Calculated properties

NbV2Ir (Ama2) was studied in r²SCAN, where its abs. cross section per particle volume (small sphere in water, 400–700 nm) equals 10 μm²/μm³ and its abs. cross section per particle volume (small sphere in water, 700–1350 nm) equals 2.8 μm²/μm³. Within r²SCAN, D022 TiAl3 (I4/mmm) is found to have a relative volume increase due to zero-point motion of 0.67 % of volume, a volume V at T = 300 K of 15.84 Å^3/atom, a density at 300 K of 3.38 g/cm3, a bulk modulus without zero-point or thermal effects of 115 GPa, a K(T = 0 K) of 113 GPa and a K(T = 300 K) of 111 GPa. As measured, it has a density of 3.369 g/cm³ (D0_22) and a bulk modulus of 97 GPa (ultrasonic pulse echo).